crystal; space group; case; functional; remark; result; experimental value
BaSrCa2In4; R-3m; -; DFT-r2SCAN; -; calculated bandgap 0.00 eV; -
Zn2TeSe; R3m; -; DFT-r2SCAN; -; V/N 25.6 Å³/atom; -
LiAgIn2I4; P2/m; -; r²SCAN+rVV10; -; "distance to the convex hull 79 meV atom⁻¹; crystal binding energy relative to isolated atoms 2.60 eV per atom; density ρ 5.28 g/cm³; formation energy E_f calculated with spin–orbit coupling (SOC) -0.601 eV per atom"; -
SrAgP; I41md; -; DFT-r2SCAN; -; "principal EFG component Vzz at the Sr site -2.50 ×10²¹ V/m²; EFG asymmetry parameter η at the Sr site 0.56; absolute value of the nuclear quadrupole coupling constant of strontium 18.4 MHz; highest zero-field quadrupole resonance frequency of the Sr nuclei 2.99 MHz; principal EFG component Vzz at the Ag site 24.7 ×10²¹ V/m²; EFG asymmetry parameter η at the Ag site 0.00"; -
SrMg2Sb2(0001) [P-3m1]/GeSb2Te4(0001) [R-3m]; -; -; r²SCAN+rVV10; -; "work of interfacial separation 0.40 J m-2; smallest cross-interface atomic separation 3.02 angstrom; interface dipole (ID) -0.07 eV"; -
Ta3VRu4; Pmmm; -; DFT-r2SCAN; -; "principal EFG component Vzz at the V site -0.93 ×10²¹ V/m²; EFG asymmetry parameter η at the V site 0.22; absolute value of the nuclear quadrupole coupling constant of vanadium 1.17 MHz; highest zero-field quadrupole resonance frequency of the V nuclei 0.250 MHz"; -
Rb3AuGe4; Pmmn; phosphorus-for-germanium substitution (PGe), Wyckoff 4f, x = 0.55, y = 0.25, z = 0.56; DFT-HSE06; further charges may be stable; "donor level (+1/0) above Ev 1.25 eV; donor level (+1/0) below Ec 0.06 eV"; -
C4H6O6Zn; P21/c; -; r²SCAN+rVV10; -; "root-mean-square displacement of carbon atoms along a at 298 K 0.124 angstrom; √⟨u_b²⟩ of C at 298 K 0.119 angstrom; rms thermal displacement of C atoms parallel to c at 298 K 0.081 angstrom; root-mean-square displacement of oxygen atoms along a at 298 K 0.144 angstrom; √⟨u_b²⟩ of O at 298 K 0.117 angstrom; rms thermal displacement of O atoms parallel to c at 298 K 0.094 angstrom"; -
Pt4NiAl4Co; Amm2; -; DFT-r2SCAN; -; K0 198 GPa; -
SrMgAgSn2; I-4m2; +3% uniaxial strain along [001], other dimensions held; DFT-PBEsol; -; "average DOS within approximately ±0.2 eV of the Fermi level 0.229 states/eV per atom; E_strain 6.548 meV atom⁻¹; tension-positive uniaxial stress 2.578 GPa"; -
Mn2(HPO3)F2; Pnma; -; r²SCAN+U shifted to the HSE06 gap; -; "index of refraction along a at a wavelength of 589 nm 1.63; nb(589 nm) 1.64; index of refraction for c-polarized light (589 nm) 1.62"; -
Hf4Rh7Si6; Im-3m; -; DFT-r2SCAN; -; "spectral reflectance R(λ) at 450 nm 54 %; spectral reflectance R(λ) at 550 nm 50 %; spectral reflectance R(λ) at 633 nm 58 %; spectral reflectance R(λ) at 650 nm 58 %"; -
BaSrLaNbO6; P222; -; DFT-r2SCAN; -; "principal EFG component Vzz at the La site 1.14 ×10²¹ V/m²; EFG asymmetry parameter η at the La site 0.81; absolute value of the nuclear quadrupole coupling constant of lanthanum 5.69 MHz; highest zero-field quadrupole resonance frequency of the La nuclei 1.13 MHz; principal EFG component Vzz at the Nb site -0.69 ×10²¹ V/m²; EFG asymmetry parameter η at the Nb site 0.74"; -
AgAlTeS; Cc; -; r²SCAN+rVV10; -; "single-crystal elastic constant C11 84.8 GPa; single-crystal elastic constant C12 39.3 GPa; single-crystal elastic constant C13 51.3 GPa; single-crystal elastic constant C22 87.4 GPa; single-crystal elastic constant C23 53.1 GPa; single-crystal elastic constant C33 70.5 GPa"; -
RaCrAsO; P4/nmm; -; r²SCAN+rVV10; -; ΔHf -1.25 eV per atom; -
Sr3PdSn3; C2/m; -; DFT-r2SCAN; -; single-crystal elastic constant C46 2.7 GPa; -
Sn4SI6; C2/m; -; r²SCAN+rVV10; -; "hole DOS effective mass 1.3 m₀; effective DOS Nv (T = 300 K) 3.5e+19 cm⁻³; valence-band separation Ev1 − Ev2 0.03 eV"; -
CsErZnSe3; Cmcm; -; r²SCAN+rVV10; -; K0 30 GPa; -
B in place of Si at the interface of Mo(110) on 4H-SiC(0001); -; 1.22×10¹⁴ per cm²; DFT-HSE06; "the cell has a built-in field; a lone dopant may differ; an idealized interface; the same calculation in r2SCAN failed its lab check on Si and Ge"; "electron Schottky barrier height 1.80 eV; SBH for holes 1.34 eV"; -
CrMoAs2; Pmc21; (010) facet, 12.5 Å thin film; v2-sregTM; -; average DOS within approximately ±0.2 eV of the Fermi level 0.833 states/eV per atom; -
TaRh6Al5; Cmmm; -; SCAN+rVV10; doubtful: it includes the strain energy of another functional's geometry; ΔHf -1.13 eV per atom; -
FeNi2; Cmcm; -; r²SCAN with spin-orbit coupling, self-consistent; -; "magnetic anisotropy constant K (r²SCAN, self-consistent) 0.24 MJ/m³; E_MCA per magnetic atom (self-consistent r2SCAN+SOC) 0.016 meV"; -
C16H19NO2S; P-1; -; r²SCAN+rVV10; -; valence-band separation Ev1 − Ev2 0.05 eV; -
RbKAl2O4; Pbca; -; DFT-r2SCAN; -; "density ρ 3.40 g/cm³; signed distance to the hull of all other phases (positive above) 1 meV atom⁻¹; crystal binding energy relative to isolated atoms 5.32 eV per atom"; -
Cs2NaAg3F12; R-3; -; DFT-r2SCAN; -; magnetization M 0.00 μB per atom; -
Ta2CoB2; P4/mbm; -; DFT-r2SCAN; -; calculated Eg (with SOC) 0.00 eV; -
AgBiP2Se6; R-3; -; DFT-HSE06; -; V/N 28.6 Å³/atom; volume = 25.30 Å³/atom (293 K, diffraction)
beta-In2S3; -; chlorine-for-sulfur substitution (ClS), 16h position, fractional coordinates 0, 0.01, 0.08; DFT-HSE06; further charges may be stable; "donor level (+1/0) above Ev 1.85 eV; donor level (+1/0) below Ec 0.02 eV"; -
Ir2NiSi; I4/mcm; (001) facet, top layer 2 Ir, then NiSi and, on the other side, top layer NiSi, then 2 Ir; DFT-r2SCAN; -; "average surface energy of the two slab faces 2.74 J m-2; isotropic part of the mean tensile surface stress 3.1 N/m"; -
Y2IrInC; P4/mmm; -; DFT-r2SCAN; -; "spectral reflectance R(λ) at 450 nm 50 %; spectral reflectance R(λ) at 550 nm 49 %; spectral reflectance R(λ) at 633 nm 50 %; spectral reflectance R(λ) at 650 nm 49 %"; -
FeTi2O5; Cmcm; -; Boltzmann equation in r²SCAN; -; "relative coherence contribution to the lattice thermal conductivity at 300 K (BTE, r2SCAN) 9.70 %; mean relative phonon linewidth at 300 K (r2SCAN) 3.4 %"; -
IrHgIn3; Pm-3m; -; DFT-r2SCAN; -; "imaginary part of the interband dielectric function at 0.5 eV 0.15; imaginary part of the interband dielectric function at 0.75 eV 0.03; imaginary part of the interband dielectric function at 1 eV 0.84; imaginary part of the interband dielectric function at 1.25 eV 5.9; imaginary part of the interband dielectric function at 1.5 eV 7.2; imaginary part of the interband dielectric function at 2 eV 13"; -